First-principles data

Bi3O4I [P4/mmm, no. 123]; hybrid DFT (HSE06); computed direct band gap 2.70 eV
CdP2 [Pna21]; DFT (r2SCAN); computed direct band gap 1.92 eV [measured: CdP2 (P43212): band gap 2.02 eV (single crystal, 293 K)]
TeSe2 [C2, no. 5]; hybrid DFT (HSE06); computed direct band gap 1.25 eV
Rb2Be3TeSe3 [Cc, no. 9]; HSEsol; computed direct band gap 3.51 eV; computed energy gap including spin-orbit interaction 3.29 eV; ρ 4.35 g/cm3; energy above the lowest-energy combination of other phases 27 meV per atom
Ac2NiMnO6 [R-3]; hybrid DFT (HSE06); computed direct band gap 3.62 eV; ρ 9.18 g/cm3
HfTi2S6 [C2/m, no. 12]; hybrid DFT (HSE06); computed direct band gap 1.26 eV
RbP [P212121]; hybrid DFT (HSE06); computed direct band gap 1.67 eV
RbSb3O4Cl2 [Amm2, no. 38]; hybrid DFT (HSE06); computed direct band gap 3.27 eV
Na2AuBi [Cmcm, no. 63]; hybrid DFT (HSE06); computed direct band gap 0.68 eV; computed energy gap including spin-orbit interaction 0.37 eV
Ba2Sn [Pnma, no. 62]; r²SCAN+rVV10; computed direct band gap 0.23 eV
K2AgPdCl5 [P4/mmm, no. 123]; hybrid DFT (HSE06); computed direct band gap 2.45 eV; ρ 2.99 g/cm3; energy above the lowest-energy combination of other phases 52 meV per atom
Rb9Cr2P4H5 [C2/m]; r²SCAN+rVV10; computed direct band gap 0.32 eV
PbGeF6 [R-3, no. 148]; hybrid DFT (HSE06); computed direct band gap 7.53 eV
AgMgF5 [C2/c, no. 15]; hybrid DFT (HSE06); computed direct band gap 3.26 eV
Cs2Pt3S4 [Fmmm, no. 69]; hybrid DFT (HSE06); computed direct band gap 2.84 eV; ρ 6.46 g/cm3; energy above the lowest-energy combination of other phases -63 meV per atom
Cs2Hg3Te4 [P42/mcm, no. 132]; DFT (r2SCAN); computed direct band gap 0.47 eV
AgTaO3 [R-3c, no. 167]; hybrid DFT (HSE06); computed direct band gap 3.50 eV
Cs2RbCeCl6 [Fm-3m, no. 225]; hybrid DFT (HSE06); computed direct band gap 4.50 eV
HgSi2F6 [P21/c, no. 14]; hybrid DFT (HSE06); computed direct band gap 4.91 eV
TmOI [P4/nmm]; hybrid DFT (HSE06) (remark: 4f levels left out); computed direct band gap 4.59 eV
K2Pb2O3 [R32]; hybrid DFT (HSE06); computed direct band gap 2.64 eV; ρ 5.58 g/cm3; energy above the lowest-energy combination of other phases 29 meV per atom [measured: K2Pb2O3 (cubic, I213): density 5.98 g/cm³]
CaUF5 [P212121, no. 19]; DFT (r2SCAN); computed direct band gap 1.60 eV
Hg2NBr [P63/mmc, no. 194]; hybrid DFT (HSE06); computed direct band gap 2.47 eV
BaAl2Se4 [P4/nbm, no. 125]; HSEsol; computed direct band gap 4.02 eV; ρ 4.30 g/cm3; energy above the lowest-energy combination of other phases -65 meV per atom [measured: BaAl2Se4 (P4/nnc): density 4.18 g/cm³ (directly measured density)]